Crystal & Space group & System & Theory & Remark & Result & experiment \\
\hline
MgV2O6 & C2/m & -2.4% equibiaxial strain in (010) & r²SCAN & without LO-TO splitting & top zone-centre optical mode 1020 cm^-1 & unstrained MgV2O6 (monoclinic brannerite-type, C2/m): highest zone-centre phonon 922 cm⁻¹ (powder, 300 K, Raman) \\
Cs2SF2Br4 & I4/mmm & - & TASK & - & hole effective mass (harmonic mean over directions) 1.874 m₀ & - \\
fluorite CdF2 & Fm-3m & - & vdW-DF-cx & - & shear modulus of a randomly oriented polycrystal 30.5 GPa; polycrystalline Young's modulus E 83.4 GPa; isotropic Poisson ratio ν 0.367; c11 178 GPa; c12 67.6 GPa; c13 67.6 GPa & shear modulus 32.62 GPa (fluorite, 295 K, Hill average of single-crystal constants, ultrasonic pulse), Poisson's ratio 0.358 (fluorite, 295 K, Hill average of single-crystal constants, ultrasonic pulse), C11 184 GPa (fluorite, single crystal, 295 K), C12 66.2 GPa (fluorite, single crystal, 295 K) \\
Sr4GeI4 & C2/m & - & r2SCAN+rVV10 & - & average QTAIM charge of Sr 1.43 e; average QTAIM charge of Ge -2.40 e; average QTAIM charge of I -0.83 e & - \\
SrY2O4(001) deposited on MnF2(100) & - & - & r2SCAN+rVV10 & - & work of separation 1.06 J/m²; d_min (film–substrate) 2.04 Å; interfacial dipole -1.03 eV & - \\
a-Ti33.33O66.67 & - & substitutional chlorine on the oxygen site, site-averaged & HSE & this method failed its lab check; a learned potential made the glass & (+/0) charge transition level above the VBM 3.59 eV; (+/0) charge transition level below the CBM 0.65 eV; (0/-) charge transition level above the VBM 3.60 eV; (0/-) charge transition level below the CBM 0.64 eV & - \\
La4Ge2SSe & Cmmm & at 1 GPa & GGA-PBEsol & - & DOS within ~0.2 eV of E_F 0.310 states/eV per atom & - \\
BiF5 & I4/m & - & r2SCAN+rVV10 & - & thermal expansion coefficient along the a axis at 300 K 65.0 ppm/°C; linear thermal expansion coefficient α_b at 300 K 65.0 ppm/°C; linear thermal expansion coefficient along the c axis at 300 K 3.1 ppm/°C & - \\
ordered Hf0.5Zr0.5O2 & Pc & magnesium–scandium defect pair (Mg(Hf)–Sc(Hf)), ordered alloy & PBE0 & the host may rearrange around Mg_Hf–Sc_Hf(+2); the host may rearrange around Mg_Hf–Sc_Hf(+1) & (2+/+) charge transition level above the VBM 0.89 eV & - \\
VRh3Zn2 & Cmmm & - & r²SCAN & - & plasma frequency ω_p 2.10 eV; rms band velocity at the Fermi level 2.41 ×10⁵ m/s; electrical resistivity times electron MFP 32.0 ×10⁻¹⁶ Ω m²; lowest free-carrier plasma energy 1.90 eV; maximum plasma energy ħω_p 2.26 eV; product of resistivity and electron mean free path along the most favourable axis 25.9 ×10⁻¹⁶ Ω m² & - \\
Na3VF6 (010) & P2_1/c & terminated by F over F & r2SCAN+U & - & surface formation energy 0.5 J/m² & - \\
Sb2O3 & Fdd2 & - & PET-OMat-S (machine-learned potential) & - & volume 25 Å^3/atom & Sb2O3 (Fd-3m): volume 17.10 Å³/atom (diffraction) \\